Simulation summary

| Compound | Symmetry | Case | Theory | Remark | Result | lab value |
|---|---|---|---|---|---|---|
| Li2MgHfO4 | I-4m2 | - | DFT-r2SCAN | - | volume per atom 9.8 Å³ per atom | - |
| Ti4SnC2Se | P-6m2 | - | DFT-PBEsol | - | formation enthalpy -0.99 eV/atom | - |
| CaHfP | P4/nmm | - | DFT-HSE06 | - | near-Fermi-level density of states (DOS, window half-width ≈ 0.2 eV) 0.218 states/eV per atom | - |
| hexagonal GdInO3 | - | - | DFT-PBEsol | - | k²_max (thickness-shear mode) 0.0 %; thin-film piezo coefficient e31f (max.) 0.08 C m⁻²; energy-harvesting figure of merit FOM_max 0.1 GPa | - |
| CaCdAl8O14 | C2 | - | DFT-r2SCAN | - | lowest optical-branch frequency at the BZ center (negative for an imaginary mode) 102.1 cm-1; mean clamped-ion dielectric constant 2.777; polarization-averaged long-wavelength refractive index 1.666 | - |
| C11H8Cl2N2OS | P-1 | - | r²SCAN+rVV10 | - | effective hole mass 4° away from the [1−10] direction 17 m₀; hole band mass in a direction inclined at 5° to [001] 25 m₀ | - |
| cubic perovskite KTaO3 | - | neutral hydrogen at an interstitial site, 40-atom cell | DFT-HSE06 | - | theoretical max. energy gap near EF 3.491 eV; theoretical ε(lowest unoccupied) − ε(highest occupied) 0.000 eV | undoped KTaO3 (perovskite, Pm-3m): band gap = 3.6 eV |
| Ca2Co4B4ON | Cmmm | -1.2% uniaxial strain along [100] | DFT-PBEsol | - | volume per atom 10.0 Å³ per atom | - |
| InBi | P4_2/mnm | - | DFT-r2SCAN | - | net magnetization 0.00 μB per atom | - |
| Er2Ni2Sn | P4/mbm | - | DFT-r2SCAN | - | D(EF) 0.54 per eV per atom | - |
| Ti4ON3 | Pm-3m | - | DFT-r2SCAN | - | reflectivity at 450 nm 57 %; reflectivity at 550 nm 80 %; reflectivity at 633 nm 87 %; reflectivity at 650 nm 88 % | - |
| BaSr6Ir | C2/c | - | DFT-r2SCAN | - | net magnetization 0.07 μB per atom | - |
| Ag2MgGeSe2Te2 | P1 | - | PET-MAD-S 1.6 (machine-learned potential) | - | B0 41 GPa | - |
| SrCuAgPbSSe3 | P1 | - | DFT-PBEsol | - | volume per atom 24.6 Å³ per atom | - |
| KAlSiO4 | I-4 | - | DFT-PBEsol | - | elastic modulus C13 37.96 GPa; elastic modulus C33 87.29 GPa; elastic modulus C44 4.02 GPa; νH 0.367 | - |
| Li2LaInO4 | I-42m | - | r²SCAN shifted to the HSE06 gap | - | photon energy hν at the 1 per micron onset of direct absorption 4.73 eV; theoretical offset of the absorption onset above the band gap 0.07 eV; photon energy hν at the 10 per micron onset of direct absorption 5.12 eV; direct absorption coefficient at 589 nm 0.00 per μm; ideal solar cell efficiency η (thickness L = 0.5 μm, direct absorption) 0.0 % | - |
| cubic antiperovskite Ba3SnO | - | electrons | HSE06 + spin-orbit coupling | - | largest ratio of power factor to scattering time at room temperature 7.1 ×10¹⁰ W/(m K² s); largest ratio of power factor to scattering time at 600 K 19 ×10¹⁰ W/(m K² s); largest ratio of power factor to scattering time at 900 K 37 ×10¹⁰ W/(m K² s) | - |
| PbCO3 | Pmmn | - | DFT-HSE06 | doubtful: it includes the strain energy of another functional's geometry | formation enthalpy -1.32 eV/atom | PbCO3 (Pnma): formation enthalpy = -702.9 kJ/mol (powder, 298.15 K, acid solution calorimetry) |
| PtSbS | P2_13 | gap: HSE06 | Meep, on r²SCAN | - | reticle-induced offset in best focus between two pitches 5.9 nm; photomask dense-line image contrast 95.8 % | - |
| Pb-doped Ag at 700 K | - | - | DFT-r2SCAN | - | GB segregation free energy -0.283 eV; grain boundary segregation energy for the lowest-energy site -0.535 eV; solute-induced volume change ΔV per solute atom 10.4 Å³ | - |
| Zr4Ru5In | P4/mmm | - | DFT-r2SCAN | - | optical absorption per unit volume of a small spherical particle in water between 400 and 700 nm 9.1 μm²/μm³; optical absorption per unit volume of a small spherical particle in water between 700 and 1350 nm 4.2 μm²/μm³ | - |
| Sc3Rh2 | P4/mmm | - | DFT-r2SCAN | - | absorptive part of the interband relative permittivity at 3 eV 7.5; absorptive part of the interband relative permittivity at 5 eV 10 | - |
| CsCoRuF6 | P-1 | - | r²SCAN+U | - | effective mass of holes in the [01−1] direction 2.0 m₀ | - |
| LiF | - | - | v2-sregTM | - | theoretical min. direct gap 9.385 eV | band gap = 13.6 eV (direct, at zone centre) |